Cs2Pb2ICl5 [Amm2, no. 38] by r²SCAN shifted to the HSE06 gap with spin–orbit coupling -> theoretical absorption onset energy minus bandgap 0.07 eV, direct absorption onset at α = 10 μm⁻¹ 2.86 eV, direct contribution to the absorption coefficient at 589 nm 3.1 per μm, ideal solar cell efficiency for a 0.5 μm thick absorber with direct absorption only 25.8 %
TiSnS3 [Pnma, no. 62] by HSE06 with spin–orbit coupling -> Seebeck coefficient S_a of the undoped material at 600 K 667 uV/K, Seebeck coefficient S_a of the undoped material at 900 K 450 uV/K, undoped b-axis Seebeck coefficient at 600 K -237 uV/K, undoped b-axis Seebeck coefficient at 900 K -160 uV/K, undoped c-axis Seebeck coefficient at 600 K 682 uV/K, undoped c-axis Seebeck coefficient at 900 K 488 uV/K
CaAl2SiO6 [Cc, no. 9], H in an interstitial position by r²SCAN with HSE06 band edges -> trap level E_t − E_v (1+/1−) 4.39 eV, trap depth E_c − E_t (1+/1−) 2.25 eV
In2BiSb [I-42d] by r²SCAN+rVV10 -> E_f -0.12 eV atom⁻¹
CsNa2CuBr4 [Cmcm, no. 63] by r²SCAN with spin–orbit coupling -> magnitude of the valence-band spin splitting 0.00 meV, valence-band linear Rashba/Dresselhaus spin-splitting coefficient 0.00 eV Å, conduction band spin-splitting energy 0.00 meV, spin-splitting coefficient α for conduction electrons 0.00 eV Å
WMo3Se4S4 [P3m1, no. 156], at 300 K by r²SCAN+rVV10 -> median phonon group velocity (heat-carrying modes, minimum-κ direction) 1.4 km/s, median lifetime of heat-carrying phonons along the direction of lowest thermal conductivity 120 ps
Cs8(NO2)(N3)7 [Pmm2], (011) surface by r2SCAN -> E_surf 0.15 J m-2
PdGa [Pnma, no. 62] by r2SCAN (remark: doubtful: it relaxed to a cell whose proportions differ from the given one's by over 8%) -> average volume per atom 15.7 Å^3/atom; vs measured: PdGa (P213): volume 14.68 Å³/atom (295 K, diffraction)